Computed values

With r2SCAN, we obtain for Co_i diffusion in hexagonal lanthanum oxide (space group P-3m1) (neutral charge state, unpaired electrons: 1) a migration energy barrier E_m parallel to the (0 0 1) plane of 0.59 eV and a three-dimensional diffusion barrier (upper limit) of 0.65 eV.
Calculations on lithium tetrabromogallate (LiGaBr4) (space group P21/c) with r2SCAN+rVV10 and r2SCAN yield a Frohlich constant for electrons of 2.36, an electron polaron binding energy E_p of 70 meV, a polaronic electron mass of 0.89 m_0 and a mean energy of the longitudinal polar phonons of 29 meV.
With r2SCAN, we obtain for Mo3WO12 (space group P1) (+3% (001) biaxial strain) a wavenumber of the lowest-lying optical phonon at the Brillouin zone centre (negative if imaginary) of 48.48 cm⁻¹, an ε_∞ (isotropic average) of 5.297 and a directionally averaged long-wavelength refractive index of 2.302.
Calculations on a (110) slab of strontium pyrovanadate (Sr2V2O7) (space group C2/m) (17.6-Å-thick slab) with HSE06 yield a surface ionisation energy of 7.26 eV.
Calculations on W3Sn (space group Pm-3n) with LDA yield a formation enthalpy of 0.31 eV/atom.
With PBEsol, we obtain for Cd2Ag3 (space group Immm) (-4.5% uniaxial strain along [001]) a wavenumber of the lowest-lying optical phonon at the Brillouin zone centre (negative if imaginary) of 43.38 cm⁻¹.
With r2SCAN, we obtain for Ag2PdO2 (space group C2/m) an energy above the ground-state hull of 49 meV atom⁻¹, a cohesive energy of the solid of 3.41 eV/atom and a density of 8.68 g/cm^3.
With r2SCANh, we obtain for L12 ZrRh3 (space group Pm-3m) an average volume per atom of 15.0 Å³/atom. Measurements on ZrRh3 (Pm-3m) find a volume of 14.68 Å³/atom (diffraction).
With r2SCAN, we obtain for Zr2NiGa3 (space group Cm) a zirconium 4d occupation number per atom of 3.1, an occupied Zr 4d band centre relative to E_F of -1.99 eV, a nickel 3d occupation number per atom of 8.8, an occupied Ni 3d band centre relative to E_F of -1.94 eV, a gallium 4s occupation number per atom of 1.0 and an occupied Ga 4s band centre relative to E_F of -7.04 eV.
With r2SCAN+U, we obtain for MnGa2WO8 (space group Cmmm) an abs(m_spin) on Mn (SOC) of 2.59 Bohr magnetons.
With r2SCAN+rVV10 shifted to the HSE06 gap, we obtain for CsVPS5 (space group P-1) a zero-frequency electronic refractive index of 2.39, an electronic dielectric constant of 5.70, a refractive index n (λ = 589 nm) of 2.36, a long-wavelength refractive-index anisotropy of 0.422, a birefringence at a wavelength of 589 nm of 0.153 and a lowest photon energy with direct absorption coefficient α_dir ≥ 1 μm⁻¹ of 1.59 eV.
With r2SCAN, we obtain for La3Ni2PdSn3 (space group P-62m) a rigidity modulus of 41.4 GPa, a Young's modulus E of 107 GPa, a Poisson's ratio (μ) of 0.29, a density of 8.06 g/cm^3, a modulus of hydrostatic compression of 84.1 GPa and a universal anisotropy index A^U of 0.39.
With r2SCAN, we obtain for Pd5ZnSi (space group P4/mmm) a density of states at the Fermi energy of 0.36 per eV per atom.
Calculations on CsFeSbCl6 (space group C2) with r2SCAN+U+rVV10 yield an average volume per atom of 33.0 Å³/atom.
With r2SCAN, we obtain for TiRh5In4 (space group P4/mmm) a bulk modulus K of 176 GPa.
Calculations on Sr3Ge2O7 (space group I4/mmm) with PBEsol yield a calculated direct band gap of 2.205 eV.
Calculations on mobile electrons in tungsten trioxide (WO3) (space group Pbcm) with HSE06 with spin–orbit coupling yield a Seebeck coefficient (1e+18 cm⁻³ doping, 900 K) of -638 μV/K, a Seebeck coefficient (1e+19 cm⁻³ doping, 900 K) of -440 μV/K, a Seebeck coefficient (1e+20 cm⁻³ doping, 900 K) of -243 μV/K and a Seebeck coefficient (1e+21 cm⁻³ doping, 900 K) of -72 μV/K.
Calculations on HfTaTi2N4 (space group Cmmm) (keeping the HfZrTi2N4 lattice) with HSE06 (remark: doubtful: the k-mesh, or the interpolation on it, may be too coarse) yield a mean density of states in a window of roughly ±0.2 eV centred on E_F of 0.398 states/eV per atom.
With r2SCAN, we obtain for Sr3Pd7Al2 (space group R-3m) a real permittivity ε′ at 633 nm of -5.4 and an imaginary permittivity ε″ at 633 nm of 17.
With r2SCAN, we obtain for Mg2Pd6H (space group Fm-3m) a σ_abs/V for a small spherical nanoparticle in water at λ = 400–700 nm of 17 μm²/μm³ and a σ_abs/V for a small spherical nanoparticle in water at λ = 700–1350 nm of 6.7 μm²/μm³.
Calculations on BaCeCo2O6 (space group P4/mmm) (P = 4 GPa) with PBEsol yield a ΔV/V_0 of -2.584 %.
With r2SCAN, we obtain for Nb2Co3Ga (space group P63/mmc) a maximum local magnetic moment of 1.90 Bohr magnetons, a magnetic polarization J of 0.91 T, an abs((N_↑ − N_↓)/(N_↑ + N_↓)) at E_F of 10 % and an energy advantage of parallel spin alignment over the best alternative arrangement of 36 meV per magnetic atom.
With r2SCAN, we obtain for a neutral v_Ti center in TiRuGe (space group Ima2) (Ti-rich limit) a formation enthalpy of 2.70 eV.
Calculations on C12H11NO2S (space group P-1) with r2SCAN+rVV10 yield a conduction-band effective mass of 5.20 m_0.
Calculations on an Ar(100) (Fm-3m)/BaSnO3(100) (Pm-3m) junction with r2SCAN+rVV10 yield an interfacial work of separation of 0.162 J/m^2, a shortest distance across the interface of 3.33 Å and an interfacial dipole shift of -0.169 eV.
With r2SCAN with spin–orbit coupling, we obtain for hole transport in AgCuCdSiS4 (space group I-4) (remark: The undoped crystal's own electrons and holes change the coefficient by 10 μV/K or more up to 10¹⁸ per cm³ at 900 K, and the second set's often at heavier doping and lower temperature too. Those values hang on the gap, and on giving electrons and holes the same relaxation time. r2SCAN usually makes a gap too narrow. HSE06 gives these bands a gap of 2.10 eV) a Seebeck coefficient (1e+18 cm⁻³ doping, 300 K) of 625 μV/K, a Seebeck coefficient (1e+19 cm⁻³ doping, 300 K) of 430 μV/K, a Seebeck coefficient (1e+20 cm⁻³ doping, 300 K) of 254 μV/K and a Seebeck coefficient (1e+21 cm⁻³ doping, 300 K) of 117 μV/K.
With r2SCAN, we obtain for CaScMg2Au4 (space group R-3m) an unscreened plasma energy of the conduction electrons of 5.70 eV, a lowest principal unscreened plasma frequency of 5.08 eV, an energy of the lowest-lying plasmon of 11.22 eV, a plasmonic quality factor −ε_1/ε_2 at 633 nm of 1.5, a solar absorptivity of the opaque material of 24 % and a luminous transmittance of a 10 nm thick film of 44 %.
With r2SCAN, we obtain for SrMg4Ga4 (space group P42/nmc) an ε_2^inter(0.5 eV) of 55, an ε_2^inter(0.75 eV) of 40, an ε_2^inter(1 eV) of 44, an ε_2^inter(1.25 eV) of 42, an ε_2^inter(1.5 eV) of 41 and an ε_2^inter(2 eV) of 35.
Calculations on a (110)-oriented TaNbMoMn surface (space group P4mm) (6.6-Å-thick slab) with MS0 (remark: doubtful: the cells may be in different spin or electronic states, so their differences needn't come from the stated change) yield a total magnetic moment per atom of 0.47 μB per atom.
With SevenNet-l3i5 (machine-learned potential), we obtain for Hf2Ni2Au (space group P4/mbm) an average volume per atom of 16.2 Å³/atom.
With r2SCAN+rVV10 with HSE06 band edges, we obtain for a C_As center in BaAs2 (space group Pc) (Wyckoff position 2a at (0.11, 0.49, 0.24), chemical potentials most favourable to the defect) a ΔH_f (E_F = E_VBM + E_g/2) of 2.91 eV.
Calculations on TiNb2Si2 (space group P4/mbm) with r2SCAN yield a σ_abs/V for a small spherical nanoparticle in water at λ = 400–700 nm of 13 μm²/μm³ and a σ_abs/V for a small spherical nanoparticle in water at λ = 700–1350 nm of 4.2 μm²/μm³.